Calculated properties

harmonic phonons (r2SCAN+U, with PBEsol+U's Born charges) predicts that o-lithium manganese(III) oxide (LiMnO2) has a high-to-low edge ratio of the lowest vibrational band gap in r2SCAN with a Hubbard U correction (1 if no gap exists) of 1, a zero-point vibrational energy (ZPVE) calculated with r2SCAN+U of 67.6 meV atom⁻¹, a lattice vibrational entropy at 298 K from r²SCAN+U harmonic phonons of 68.8 J/(mol K) and a CV at 298 K (harmonic, r²SCAN+U) of 76.4 J/(mol K). harmonic phonons (r2SCAN+U, with PBEsol+U's Born charges) predicts that tetragonal K2NpO4 (I4/mmm) has a high-to-low edge ratio of the lowest vibrational band gap in r2SCAN with a Hubbard U correction (1 if no gap exists) of 1.02, a zero-point vibrational energy (ZPVE) calculated with r2SCAN+U of 47.7 meV atom⁻¹, a lattice vibrational entropy at 298 K from r²SCAN+U harmonic phonons of 196.7 J/(mol K) and a CV at 298 K (harmonic, r²SCAN+U) of 149.1 J/(mol K). Experimentally, K2NpO4 (I4/mmm) has a standard entropy of 209 J/(mol K) (298.15 K, integrated low-temperature heat capacity) and a heat capacity of 152.7 J/(mol K) (298.15 K, thermal relaxation calorimetry). harmonic phonons (r2SCAN+U, with PBEsol+U's Born charges) predicts that SrV2O5 (Pmmn) has a high-to-low edge ratio of the lowest vibrational band gap in r2SCAN with a Hubbard U correction (1 if no gap exists) of 1.09, a zero-point vibrational energy (ZPVE) calculated with r2SCAN+U of 71.1 meV atom⁻¹, a lattice vibrational entropy at 298 K from r²SCAN+U harmonic phonons of 150.4 J/(mol K) and a CV at 298 K (harmonic, r²SCAN+U) of 148.0 J/(mol K). harmonic phonons (r2SCAN+U, with PBEsol+U's Born charges) gives monoclinic Ba7CaNb4V4O24 (Cm) (element: Ca) a high-to-low edge ratio of the lowest vibrational band gap in r2SCAN with a Hubbard U correction (1 if no gap exists) of 1.09, a zero-point vibrational energy (ZPVE) calculated with r2SCAN+U of 58.7 meV atom⁻¹, a lattice vibrational entropy at 298 K from r²SCAN+U harmonic phonons of 876 J/(mol K), a CV at 298 K (harmonic, r²SCAN+U) of 804 J/(mol K), an average vibrational frequency of Ca atoms (r2SCAN+U) of 86 cm⁻¹ and a r2SCAN+U mean force constant of Ca of 36 N/m. harmonic phonons (r2SCAN+U, with PBEsol+U's Born charges) predicts that cubic Ni16Si7PoO32 (P-43m) has a high-to-low edge ratio of the lowest vibrational band gap in r2SCAN with a Hubbard U correction (1 if no gap exists) of 1.15, a zero-point vibrational energy (ZPVE) calculated with r2SCAN+U of 78.2 meV atom⁻¹, a lattice vibrational entropy at 298 K from r²SCAN+U harmonic phonons of 874 J/(mol K) and a CV at 298 K (harmonic, r²SCAN+U) of 991 J/(mol K). harmonic phonons (r2SCAN+U, with PBEsol+U's Born charges) gives calcite-type vanadium borate (VBO3) (R-3c) a high-to-low edge ratio of the lowest vibrational band gap in r2SCAN with a Hubbard U correction (1 if no gap exists) of 1.19, a zero-point vibrational energy (ZPVE) calculated with r2SCAN+U of 103.6 meV atom⁻¹, a lattice vibrational entropy at 298 K from r²SCAN+U harmonic phonons of 59.0 J/(mol K) and a CV at 298 K (harmonic, r²SCAN+U) of 75.5 J/(mol K). harmonic phonons (r2SCAN+U, with PBEsol+U's Born charges) predicts that monoclinic Sr2V3O9 (Cc) has a high-to-low edge ratio of the lowest vibrational band gap in r2SCAN with a Hubbard U correction (1 if no gap exists) of 1.44, a zero-point vibrational energy (ZPVE) calculated with r2SCAN+U of 69.7 meV atom⁻¹, a lattice vibrational entropy at 298 K from r²SCAN+U harmonic phonons of 298 J/(mol K) and a CV at 298 K (harmonic, r²SCAN+U) of 262 J/(mol K). harmonic phonons (r2SCAN+U, with PBEsol+U's Born charges) gives orthorhombic distrontium cuprate (Sr2CuO3) (Immm) (element: Sr) a high-to-low edge ratio of the lowest vibrational band gap in r2SCAN with a Hubbard U correction (1 if no gap exists) of 1, a zero-point vibrational energy (ZPVE) calculated with r2SCAN+U of 49.1 meV atom⁻¹, a lattice vibrational entropy at 298 K from r²SCAN+U harmonic phonons of 145.2 J/(mol K), a CV at 298 K (harmonic, r²SCAN+U) of 128.4 J/(mol K), an average vibrational frequency of Sr atoms (r2SCAN+U) of 151 cm⁻¹ and a r2SCAN+U mean force constant of Sr of 131 N/m.